DFT results

Within r²SCAN, rhombohedral CdMgO2 [R-3m] is found to have a lowest zone-center optical phonon frequency (negative if imaginary) of 161.7 cm-1, an αV/3 (300 K) of 11.22 ppm/K, a CTE perpendicular to c at 300 K of 11.84 ppm/K, a linear thermal expansion coefficient parallel to the c axis at 300 K of 9.965 ppm/K, a mode-averaged Grüneisen parameter at T = 300 K of 1.718 and a molar heat capacity at constant pressure and 300 K of 83.72 J/(mol K).
Within r²SCAN, cubic Ga4Co4La3 [I-43m] is found to have an energy above the convex hull of 81 meV per atom, an E_coh of 4.22 eV/atom, a total density of states (TDOS) at EF of 0.61 per eV per atom, a γ_band of 15.8 mJ/(mol K²) and a ρ_calc of 7.35 g/cm³.
monoclinic PtY3Ge3 [C2/m] was studied in r²SCAN, where its energy above the convex hull equals 13 meV per atom, its E_coh equals 5.32 eV/atom, its total density of states (TDOS) at EF equals 0.49 per eV per atom, its γ_band equals 7.98 mJ/(mol K²), its ρ_calc equals 7.54 g/cm³ and its SOC-corrected formation energy equals -1.072 eV/atom.
rhombohedral AgNiCo3Nb [R3m] (at p = 2 GPa) was studied in PBEsol+DMFT, where its γel equals 45.534 mJ/(mol K²).
Within r²SCAN, orthorhombic Pd2IrV [Ama2] is found to have an energy above the convex hull of 86 meV per atom, an E_coh of 5.28 eV/atom, a total density of states (TDOS) at EF of 0.89 per eV per atom, a γ_band of 8.36 mJ/(mol K²), a ρ_calc of 13.36 g/cm³ and a SOC-corrected formation energy of -0.285 eV/atom.
tetragonal TiYGe(100) [I4/mmm] (4.0 Å slab) was studied in PBEsol+DMFT, where its γel equals 22.077 mJ/(mol K²).
orthorhombic Pd5Ce3Si [Imma] was studied in r²SCAN, where its energy above the convex hull equals 0.0 meV per atom, its E_coh equals 4.99 eV/atom, its total density of states (TDOS) at EF equals 0.74 per eV per atom, its γ_band equals 15.75 mJ/(mol K²) and its ρ_calc equals 8.90 g/cm³.
Within r²SCAN, hexagonal Sn6Co6La [P6/mmm] is found to have an energy above the convex hull of 171 meV per atom, an E_coh of 3.99 eV/atom, a total density of states (TDOS) at EF of 0.55 per eV per atom, a γ_band of 16.9 mJ/(mol K²), a ρ_calc of 8.86 g/cm³ and a SOC-corrected formation energy of -0.001 eV/atom.
tetragonal tantalum orthoborate (TaBO4) [I41/amd] was studied in r2SCAN, harmonic, at constant volume, where its harmonic phonon specific heat Cph at 298 K using the r2SCAN functional equals 88.8 J/(mol K).
Within r²SCAN, La2Zn3Al [Fmmm] is found to have an energy above the convex hull of 36 meV per atom, an E_coh of 3.05 eV/atom, a total density of states (TDOS) at EF of 0.74 per eV per atom, a γ_band of 10.44 mJ/(mol K²) and a ρ_calc of 5.86 g/cm³.
Within r²SCAN, orthorhombic PdGe2 [Cmce] is found to have an energy above the convex hull of 137 meV per atom, an E_coh of 4.09 eV/atom, a total density of states (TDOS) at EF of 0.34 per eV per atom, a γ_band of 2.40 mJ/(mol K²) and a ρ_calc of 8.01 g/cm³.
orthorhombic ZrBa3F10 [Cmcm] was studied in r²SCAN, where its constant-volume heat capacity (Cv, 50 K) equals 78 J/(mol K), its constant-volume heat capacity (Cv, 100 K) equals 172 J/(mol K), its constant-volume heat capacity (Cv, 200 K) equals 273 J/(mol K), its constant-volume heat capacity (Cv, 298 K) equals 309 J/(mol K), its constant-volume heat capacity (Cv, 600 K) equals 339 J/(mol K) and its constant-volume heat capacity (Cv, 1000 K) equals 346 J/(mol K).
orthorhombic Ni2Pt3Co3 [Immm] was studied in PBEsol+DMFT, where its γel equals 137.12 mJ/(mol K²).
Within r2SCAN+rVV10, orthorhombic K2P3 [Fmmm] is found to have a constant-volume heat capacity (Cv, 50 K) of 42.0 J/(mol K), a constant-volume heat capacity (Cv, 100 K) of 76.5 J/(mol K), a constant-volume heat capacity (Cv, 200 K) of 103.0 J/(mol K), a constant-volume heat capacity (Cv, 298 K) of 113.0 J/(mol K), a constant-volume heat capacity (Cv, 600 K) of 121.5 J/(mol K) and a constant-volume heat capacity (Cv, 1000 K) of 123.5 J/(mol K).
Within GGA-PBEsol, monoclinic nickel diphosphide (NiP2) [P21/c] is found to have a lowest zone-center optical phonon frequency (negative if imaginary) of 149.6 cm-1, an αV/3 (300 K) of 7.312 ppm/K, a mode-averaged Grüneisen parameter at T = 300 K of 1.129, a molar heat capacity at constant pressure and 300 K of 63.60 J/(mol K) and a 298.15 K entropy of 65.04 J/(mol K). When NiP2 (C2/c) is measured, the standard entropy is 73.3 J/(mol K) (298 K). When NiP2 (cubic pyrite type, Pa-3) is measured, the heat capacity is 66.96 J/(mol K) (ceramic, 303.64 K, calorimetry with 4He cooling).
Na2BeSe2 [Ibam] was studied in r²SCAN, where its S_vib at 50 K equals 18.0 J/(mol K), its S_vib at 100 K equals 57.5 J/(mol K), its S_vib at 200 K equals 120.0 J/(mol K), its S_vib at 298 K equals 163.5 J/(mol K), its S_vib at 600 K equals 246.5 J/(mol K) and its S_vib at 1000 K equals 309.0 J/(mol K).